DFT results

Task: estimate the MACE-MPA-0 (machine-learned potential) result for TaMg14Na [No. 187].
Answer: lowest ω_opt(Γ) (< 0 if imaginary) 67.41 cm⁻¹

Task: estimate the r2SCAN result for a (100)-oriented InAg surface [No. 12] (film 12.2 angstroms in thickness) (remark: doubtful).
Answer: DOS within ~0.2 eV of EF 0.300 states/eV per atom

Task: estimate the HSEsol result for Sn2Cs3Br7 [No. 139].
Answer: theoretical minimum direct energy gap 1.16 eV, ρ 4.09 g/cm³ and ΔE vs. competing phases 7 meV/atom

Q: What does PBE give for CuAgO [No. 67] (uniaxially strained by +2.4% along [001])?
A: The lowest ω_opt(Γ) (< 0 if imaginary) is 27.42 cm⁻¹.

Q: What does r2SCAN give for L12 Pd3Sc [No. 221]?
A: The ρ is 9.64 g/cm³, the cohesive energy Ec is 4.95 eV per atom and the density of states at the Fermi level is 0.59 per eV per atom.

Task: estimate the r²SCAN+U result for FeK2IO6 [No. 163].
Answer: enthalpy of formation -1.31 eV per atom

Task: estimate the r2SCAN result for Ni3BaO6 [No. 162].
Answer: theoretical minimum direct energy gap 0.72 eV

Q: What does vdW-DF3-opt2 give for CdAl2Te4 [P3m1]?
A: The volume per atom is 31.6 Å^3/atom.

Task: estimate the r2SCAN result for FrAgAt2 [P4/nmm].
Answer: net spin moment 0.00 Bohr magnetons per atom

Q: What does PBE give for gamma-titanium aluminide [No. 123]?
A: The DOS within ~0.2 eV of EF is 0.909 states/eV per atom, the mean Fermi speed is 3.684 10⁵ m/s, the Drude plasma energy ħω_p averaged over directions is 4.824 eV, the intraband plasma frequency ωp (E ∥ ab) is 4.996 eV, the intraband plasma frequency ωp (E ∥ c) is 4.461 eV and the ρ × λ (directional average) is 8.860 10⁻¹⁶ Ω m².

Task: estimate the HSE06 result for VCuK2O5 [No. 11].
Answer: theoretical band gap 2.36 eV

Task: estimate the PBE result for AlBN2 [No. 115] (under biaxial strain of -1% in the (100) plane).
Answer: static dielectric constant κ 10.4

Q: What does PBE give for AlLiSiS4 [No. 82]?
A: The enthalpy of formation is -1.00 eV per atom.

Task: estimate the PBEsol result for ordered ZnSe0.75S0.25 [No. 215].
Answer: volume per atom 21.6 Å^3/atom

Task: estimate the rev-vdW-DF2 result for Ta3I7 [No. 205] (spin-restricted).
Answer: theoretical minimum direct energy gap 1.34 eV

Task: estimate the PBEsol result for ordered In0.5Al0.5P [No. 156] (under biaxial strain of +0.8% in the (0001) plane).
Answer: volume per atom 23.1 Å^3/atom

Task: estimate the HSE06 result for LuGaO3 [Pnma].
Answer: theoretical band gap 4.58 eV

Task: estimate the PBEsol result for 1T-palladium ditelluride (under biaxial strain of -1.2% in the (0001) plane).
Answer: lowest ω_opt(Γ) (< 0 if imaginary) 83.56 cm⁻¹, 300 K lattice-scattering resistivity in the basal plane 16.89 micro-ohm cm, phonon-limited resistivity along the c axis at 300 K 19.75 micro-ohm cm, λ 0.535 and mean free path of electrons at 300 K 8.094 nm
Experiment gives unstrained PdTe2 (P-3m1) a resistivity of 23 μΩ cm (single crystal, 295 K, electrical transport) and an electron–phonon coupling constant of 0.59 (polycrystal, by McMillan's formula, McMillan formula with mu* = 0.13). Experiment gives unstrained PdTe2 (layered transition metal dichalcogenide, P-3m1) a resistivity of 44 μΩ cm (single crystal, in the basal plane, 295 K, four-point resistivity).

Task: estimate the r2SCAN result for Zr5Li2Se8 [No. 12].
Answer: ρ 5.77 g/cm³, ΔE vs. competing phases 64 meV/atom, cohesive energy Ec 4.97 eV per atom and density of states at the Fermi level 0.49 per eV per atom

Task: estimate the PBEsol result for AlN (aluminum nitride) (uniaxially strained by +2.4% along [1-100]).
Answer: theoretical direct gap Eg,dir 3.892 eV
As measured, unstrained AlN (adamantine, P63mc) has a band gap of 6.2 eV (300 K).

Q: What does SevenNet-l3i5 (machine-learned potential) give for ordered Ta0.6Nb0.4C [No. 8] (uniaxially strained by +0.5% along [001])?
A: The E_strained − E_unstrained is 0.293 meV/atom and the uniaxial stress σ (positive in tension) is 1.598 GPa.

Q: What does r²SCAN with spin-orbit coupling give for Cu2MgAl2Te5 [C2]?
A: The ΔSO (r2SCAN+SOC) is 0.438 eV, the r2SCAN spin splitting at the valence band maximum is 3 meV, the Rashba spin-orbit coupling strength at the top of the valence band in r2SCAN is 0.19 eV Å, the uniaxial share of the spin texture around the valence band maximum, calculated with r2SCAN is 85 % and the overall weight of one spin axis in the VB-edge spin texture with the r2SCAN meta-GGA is 75 %.

Task: estimate the r2SCAN result for Ru2PrB2 [No. 70].
Answer: ρ 8.11 g/cm³, ΔE vs. competing phases -72 meV/atom and density of states at the Fermi level 0.41 per eV per atom

Task: estimate the PET-OMAD-S (machine-learned potential) result for Nb3HfC4 [No. 221].
Answer: VRH shear modulus G 152.2 GPa, Young's modulus E in the Hill approximation 383.1 GPa, ω_max(Γ) of the simulation cell 632.4 cm⁻¹, E_mix (ref. HfC and NbC, both Fm-3m) -18.29 meV/atom, Poisson's ratio (Hill) 0.258 and speed of sound (longitudinal, polycrystalline) 7.091 km/s

Q: What does a hybrid's calculation of manganese's light (HSE06 ΔSCF on r²SCAN+U's structure, scaled to measurement) give for double perovskite CaSr2TeO6?
A: The photon energy of Mn(II) emission is 2.25 eV.

Q: What does PBEsol give for Cu3Au-type ScPt3?
A: The DOS within ~0.2 eV of EF is 0.674 states/eV per atom, the mean Fermi speed is 3.917 10⁵ m/s, the VRH shear modulus G is 108.9 GPa, the Young's modulus E in the Hill approximation is 281.8 GPa, the elastic stiffness constant C11 is 334.2 GPa and the elastic stiffness constant C12 is 174.5 GPa.

Q: What does PBE+D3(BJ) give for a free-standing 2D crystal of ordered WSe1.5Te0.5 [No. 11] (number of layers: 1)?
A: The energy of cleavage is 0.58 J/m².

Task: estimate the PBE result for Cr2NaF6 [No. 163].
Answer: net spin moment 0.78 Bohr magnetons per atom

Task: estimate the r2SCAN result for Pt3PdRhBa [No. 187].
Answer: total solar absorptance of a smooth, flat surface 33 %, plasmonic figure of merit −ε′/ε″ at 633 nm 0.39, reflectance R at λ = 633 nm 63 %, light transmittance τv of a layer of thickness 10 nm under daylight illumination 21 %, reflectance contrast between polarisations at 633 nm 8 points and average interband ε2 from 800 to 2500 nm 50.5

Q: What does r²SCAN+rVV10 give for AuNaTe [No. 194]?
A: The theoretical band gap is 0.00 eV.

Task: estimate the Boltzmann equation in PET-MAD, on a structure that the potential relaxed and DFT didn't result for delafossite CuScO2 [R-3m] (temperature: 300).
Answer: relative weight of the Wigner coherence term in κ_lat at 300 K (BTE with an ML interatomic potential) 1 %, fraction of the scattering of heat-carrying phonons arising from four-phonon (4ph) processes at 300 K in a Boltzmann transport calculation with a machine learning interatomic potential (MLIP) 12 % and Λ50 at 300 K (phonon BTE, MLIP) 90.1 nm

Q: What does r²SCAN+rVV10 give for BaCl4 [No. 141]?
A: The volume per atom is 26.3 Å^3/atom.